{"formula": "Ti2RhIrAs2", "sg": "Pm", "case": "Ti vacancy, site 1a at 0 0 0", "xc": "DFT-HSE06", "remark": "further charges may be stable", "(−1/−2) level relative to the valence band maximum [eV]": 0.71, "(−1/−2) level's depth below the conduction band minimum [eV]": 1.02, "(−2/−4) level relative to the valence band maximum [eV]": 0.76, "(−2/−4) level's depth below the conduction band minimum [eV]": 0.96}
{"formula": "MnTa2O6", "sg": "Pbcn", "experiment": "density 8.1 g/cm³ (tantalite)", "xc": "r²SCAN+U", "energy above the hull (EAH) [meV/atom]": 8, "mass density [g cm⁻³]": 8.11, "energy of formation including the spin-orbit interaction [eV/atom]": -2.990}
{"formula": "MnFe6Ge6", "sg": "Immm", "xc": "DFT-r2SCAN", "net spin moment [μB per atom]": 1.3}
{"formula": "Bi1 In1 Sr2 Te5", "sg": "Cmc2₁", "xc": "DFT-HSE06", "theoretical min. direct gap [eV]": 1.47, "theoretical band gap in the presence of spin-orbit coupling [eV]": 1.11, "theoretical lowest direct energy gap with spin–orbit effects [eV]": 1.14}
{"formula": "Rh5 Zn1", "sg": "P4/mmm", "case": "+2.4% (001) biaxial strain, out-of-plane dimension fixed", "xc": "DFT-r2SCAN", "remark": "without LO-TO splitting", "highest-frequency Γ mode without LO–TO splitting [1/cm]": 212}
{"formula": "TaNbIn", "sg": "I4mm", "xc": "DFT-r2SCAN", "mean atoms-in-molecules (AIM) basin volume for Ta [Å³]": 19.1, "mean atoms-in-molecules (AIM) basin volume for Nb [Å³]": 17.7, "mean atoms-in-molecules (AIM) basin volume for In [Å³]": 21.0}
{"formula": "Ca3 Te4 Y1", "sg": "Cmmm", "xc": "PET-OMAD-S (machine-learned potential)", "remark": "without LO-TO splitting", "highest-frequency Γ mode without LO–TO splitting [1/cm]": 206}
{"formula": "beta-Cu2V2O7", "sg": "C2/c", "experiment": "band gap 1.91 eV (optical absorption edge)", "xc": "DFT-HSE06", "theoretical energy band gap [eV]": 3.6}